Crystal; Space group; System; Method; Remark; Result; experiment
Hf4Ga3Al; Pmm2; -; DFT-r2SCAN; -; "ωp 4.29 eV; square root of the mean-square Fermi velocity 5.27 ×10⁵ m/s; ρ·λ 14.4 ×10⁻¹⁶ Ω m²; smallest principal plasma frequency 3.15 eV; maximum Drude plasma frequency 5.73 eV; resistivity–mean free path product along the best axis 7.66 ×10⁻¹⁶ Ω m²"; -
ZnBr2; I41/acd; O_{Br}, site 16d at 0 0.25 0.0, in the growth that favours it most; r2SCAN+rVV10 with HSE06 band edges; -; "defect formation energy at the valence band maximum (q = 0) 2.62 eV; defect formation energy at the valence band maximum (q = -1) 4.52 eV"; -
Sr2Au3Si; Pmm2; -; DFT-r2SCAN; -; electronic density of states N(EF) with SO coupling 0.39 per eV per atom; -
Cs2KVCl6; Fm-3m; -; DFT-PBEsol; -; "spin polarization P close to the Fermi level 100 %; maximum atom-resolved spin moment 1.828 μ_B"; -
PrErH2Cl4; P-6m2; H_{i}, in equilibrium with the phases into which the crystal would decompose; r2SCAN+rVV10 with HSE06 band edges; -; defect formation energy E^f for a mid-gap Fermi level 1.62 eV; -
LaZrPd2Sb2; P-3m1; -; DFT-r2SCAN; -; ρλ figure of merit along the worst transport axis 104 ×10⁻¹⁶ Ω m²; -
Ca2CrF8; P-1; -; DFT-HSE06; -; magnitude of the largest Cr magnetic moment within atomic spheres 1.62 μ_B; -
Mo(110)/zircon-type HfSiO4(101) stack; -; -; r2SCAN+rVV10; -; equilibrium interfacial distance d0 2.11 Å; -
C14H18N2O5Zn; C2/c; -; r2SCAN+rVV10 shifted to the HSE06 gap; -; "direct absorption onset at α = 1 μm⁻¹ 4.56 eV; calculated onset–gap separation (E_onset − E_gap) 1.07 eV; direct absorption onset at α = 10 μm⁻¹ 4.94 eV; direct-transition absorption coefficient α(589 nm) 0.00 per μm; ideal solar cell efficiency η (thickness L = 0.5 μm, direct absorption) 0.0 %"; -
Sr2Pd2Ge; Fdd2; -; DFT-r2SCAN; -; bulk elastic modulus 57 GPa; -
Mn2Fe(CN)6; P-31m; at 300 K; DFT-r2SCAN; -; "phonon frequency below which 50% of the heat is carried 56 cm⁻¹; phonon frequency below which 90% of the heat is carried 146 cm⁻¹"; -
TiPt2Al4; R-3m; (11-20) slab, 10.7 Å film; HSE12s; -; calculated band gap 0.00 eV; -
BaB2Se4; Cc; -; r2SCAN+rVV10 and r2SCAN; -; "longitudinal e_max 0.41 C/m2; maximum d33 over all directions 24.3 pC/N; maximum shear piezoelectric coefficient d 33.0 pC/N; magnitude of the hydrostatic piezoelectric coefficient dh 7.5 pC/N; largest longitudinal piezoelectric voltage constant 260 mV m/N; largest squared electromechanical coupling coefficient for thickness vibration 5.8 %"; -
Be2TeS; I-42d; -; DFT-r2SCAN; signs depend on the cell's orientation; "piezoelectric tensor component e14 0.27 C/m2; piezoelectric tensor component e36 0.26 C/m2"; -
SrPtZn; P-6m2; (11-20) slab, 8.6 Å film; DFT-HSE06; doubtful: it includes the strain energy of another functional's geometry; surface energy γ 0.82 J m-2; -
Sb3AsSe6; P21/m; -; r2SCAN and r2SCAN+rVV10; -; maximum polar LO phonon wavenumber 252 cm⁻¹; -
Ga2(SeO4)3; R-3; at 300 K; DFT-r2SCAN; -; "phonon frequency below which 50% of the heat is carried 45 cm⁻¹; phonon frequency below which 90% of the heat is carried 174 cm⁻¹"; -
Ni6GaB2; Immm; -; DFT-r2SCAN; -; "imaginary part of the dielectric constant due to interband transitions at 3 eV 9.4; imaginary part of the dielectric constant due to interband transitions at 5 eV 7.5"; -
TlBaNbS4; Pnma; -; r2SCAN+rVV10; -; calculated SOC-corrected minimum direct gap 2.34 eV; -
TmCd2SbO6; R3; -; DFT-r2SCAN; -; "number of electrons in occupied 5d states per Tm atom 1.3; mean energy of the filled thulium 5d states measured from the valence band edge -2.88 eV; number of electrons in occupied 4d states per Cd atom 9.9; mean energy of the filled cadmium 4d states measured from the valence band edge -6.33 eV; number of electrons in occupied 5s states per Sb atom 0.7; mean energy of the filled antimony 5s states measured from the valence band edge -7.56 eV"; -
WMoTeSeS2; P3m1; -; r2SCAN+rVV10; -; "R at λ = 450 nm 44 %; R at λ = 550 nm 40 %; R at λ = 633 nm 40 %; R at λ = 650 nm 40 %"; -
Sc2NiIrGa4; Amm2; -; DFT-r2SCAN; -; "modulus of rigidity (G) 54.3 GPa; Young's modulus of elasticity 142 GPa; transverse contraction ratio 0.31; crystallographic density Dx 8.01 g/cm³; K 125 GPa; universal anisotropy index A^U 1.1"; -
Pb3Zn4S3Te4; R3m; -; DFT-PBEsol; -; atomic volume 29.5 A^3/atom; -
beta-Si3N4; -; Al_{Si}-O_{N} associate; DFT-HSE06; -; net magnetic moment of the defect with charge 0 0 μ_B; -
CdAlAsSe; R3m; -; r2SCAN and r2SCAN+rVV10; signs depend on the cell's orientation; "ionic part of the EO coefficient r33 0.26 pm/V; ionic part of the EO coefficient r22 -0.05 pm/V; ionic part of the EO coefficient r51 0.25 pm/V; ionic part of the EO coefficient r13 -0.18 pm/V"; -
SnGe3S4; Pm; +2.4% biaxial strain in the (001) plane; DFT-HSE06; -; calculated band gap 1.74 eV; Ge0.75Sn0.25S (Pnma): band gap = 1.4 eV (nanostructure, diffuse reflectance)
VMnCoPd; Pmmm; -; DFT-r2SCAN; doubtful; atomic volume 13.4 A^3/atom; -
α-quartz SiO2; -; As_{Si}-C_{O} associate; DFT-HSE06; "As_Si–C_O(+4) may not be converged; As_Si–C_O can rearrange into a lower defect; the host may rearrange around As_Si–C_O(+4)"; binding energy (p-type limit, EF = Ev, energy cost of separating the pair) 0.05 eV; -
CsAg2Br2Cl; Cmcm; -; r2SCAN+rVV10; -; "electron effective mass mn* (density of states) 0.38 mₑ; NC (300 K) 5.9e+18 cm⁻³; splitting between the lowest and second-lowest conduction bands 1.78 eV; effective mass of holes 4.5 mₑ; hole DOS effective mass 6.3 mₑ; effective density of states in the valence band at 300 K 4e+20 cm⁻³"; -
YScAl; P-62m; -; DFT-r2SCAN; -; "electric field gradient (EFG) Vzz at yttrium nuclei 2.82 ×10²¹ V/m²; Y quadrupolar asymmetry parameter ηQ 0.99; electric field gradient (EFG) Vzz at scandium nuclei -1.48 ×10²¹ V/m²; Sc quadrupolar asymmetry parameter ηQ 0.24; modulus of the scandium nuclear quadrupole coupling e²Qq/h 7.90 MHz; max. NQR freq. (Sc) 1.68 MHz"; -
Sc2HfZr4Ti; P4/mmm; -; DFT-r2SCAN; -; "ωp 2.74 eV; square root of the mean-square Fermi velocity 2.22 ×10⁵ m/s; ρ·λ 16.2 ×10⁻¹⁶ Ω m²; smallest principal plasma frequency 2.28 eV; maximum Drude plasma frequency 2.94 eV; resistivity–mean free path product along the best axis 14.2 ×10⁻¹⁶ Ω m²"; -
TaW; Cmme; -; DFT-r2SCAN; -; DOS at EF 0.68 per eV per atom; -